Calculated properties

Task: estimate the LDA (VWN) result for Mg2Zn2S3Se [P3m1].
Answer: calculated band gap E_g 1.7 eV

Task: estimate the r2SCAN+U result for YCr(BO3)2 [R-3, no. 148].
Answer: calculated band gap E_g 3.4 eV

Task: estimate the PBE0-1/3 result for ordered Mg0.25Cd0.5Hg0.25S [I-42m, no. 121] (+0.8% uniaxial deformation along [100]).
Answer: calculated band gap E_g 3.4 eV

Q: What does HSE06 give for rubidium cadmium phosphide (RbCdP) [P6_3/mmc, no. 194] (constrained to the KCdP lattice)?
A: The calculated band gap E_g is 1.2 eV.

As measured, Sr2NiTeO6 (C2/m) has a band gap of 3.71 eV (powder, 298 K, diffuse reflectance).
Task: estimate the HSE06 result for Sr2NiTeO6 [I4/m] (remark: not the ground state).
Answer: calculated band gap E_g 3.6 eV

Task: estimate the RS-DDH result for NaGaO2 [I-42d] (-2% biaxial strain in the (100) plane).
Answer: calculated band gap E_g 6.0 eV

Q: What does GLLB-SC give for a 2D form of scandium(III) selenide?
A: The calculated band gap E_g is 2.8 eV.

Task: estimate the HSE06 result for Hg2Mg3S4Se [R3m].
Answer: calculated band gap E_g 1.1 eV

Q: What does HSE06 give for Ca2H3Br [P-3m1, no. 164] (+0.8% uniaxial deformation along [0001])?
A: The calculated band gap E_g is 2.5 eV.

Task: estimate the DD-r2SCANH result for Ag2HfBr4Cl2 [C2/m].
Answer: calculated band gap E_g 4.7 eV

Task: estimate the r²SCAN result for titanium silver boride (TiAgB) [P-3m1, no. 164].
Answer: calculated band gap E_g 0.0 eV

Q: What does r²SCAN give for Hf4Ge4Si4H [Cm, no. 8] (spin-unpolarized)?
A: The calculated band gap E_g is 0.0 eV.

Task: estimate the DD-RSH-CAM+SOC result for barium lanthanum niobium oxide (Ba2LaNbO6) [C2/m, no. 12] (+1% uniaxial deformation along [010]).
Answer: calculated band gap E_g 5.8 eV

Q: What does PBEsol give for TlIF6 [R-3m]?
A: The calculated band gap E_g is 3.6 eV.

Q: What does WC give for ordered CoZnSn0.5Ge0.5 [Amm2, no. 38] (1:1 superlattice)?
A: The calculated band gap E_g is 0.0 eV.

Q: What does HSE06 give for barium zinc chloride (BaZnCl4) [Pnna, no. 52]?
A: The calculated band gap E_g is 6.3 eV.

Task: estimate the HSE06 result for yttrium scandium antimonide (YScSb2) [Pmmn, no. 59].
Answer: calculated band gap E_g 0.0 eV

Task: estimate the r2SCAN+SOC result for the (100) surface of HfNbAg intermetallic [P4/nmm, no. 129] (6.8 Å thick film).
Answer: calculated band gap E_g 0.0 eV

Task: estimate the HSE06 result for Fr3IBr2 [P-3m1, no. 164].
Answer: calculated band gap E_g 4.6 eV

Task: estimate the HSE06 result for beta-zinc pyrovanadate [C2/m, no. 12].
Answer: calculated band gap E_g 4.0 eV

Experimentally, SrMg3SiN4 (I41/a) has a band gap of 3.9 eV.
Task: estimate the HSE06 with spin-orbit coupling result for SrMg3SiN4 [I4_1/a, no. 88] (with r2SCAN cell and atomic positions).
Answer: calculated band gap E_g 3.8 eV

Task: estimate the r²SCAN result for zirconium germanate [C222_1, no. 20].
Answer: calculated band gap E_g 5.4 eV

Task: estimate the HSE06 result for Rb2TeSe4 [C2/m, no. 12].
Answer: calculated band gap E_g 1.7 eV

Q: What does r2SCAN+rVV10 give for NaMgSbSe3 [P21/m]?
A: The calculated band gap E_g is 1.3 eV.